First-principles data

Within HISS, Ni8Mg [I4/mmm] (remark: doubtful) is found to have a volume of 12.6 Å³/atom.
aluminum diboride (AlB2) [P6/mmm] (uniaxially strained by +1.2% along [11-20]) was studied in SG4, where its volume equals 8.5 Å³/atom.
BiNbO4 [P213] was studied in r2SCAN, where its volume equals 15.9 Å³/atom. Measurements on BiNbO4 (P-1) find a volume of 13.55 Å³/atom (diffraction).
Sn11TeS24 [R-3] was studied in HSE06+D3, where its volume equals 21.9 Å³/atom.
KAg2SbS4 [I222] was studied in r2SCAN, where its volume equals 25.6 Å³/atom. Experiment gives KAg2SbS4 (I-42m) a volume of 25.01 Å³/atom (diffraction).
Within r2SCAN, Na3Gd(BO3)2 [P2_1/c] is found to have a volume of 11.8 Å³/atom. When it is measured, the volume is 12.04 Å³/atom (293 K, diffraction).
Within r2SCAN, BaSr3O4 [Cmmm] is found to have a volume of 18.2 Å³/atom.
Sb4AlP5 [I-4m2] was studied in r2SCAN, where its volume equals 26.1 Å³/atom.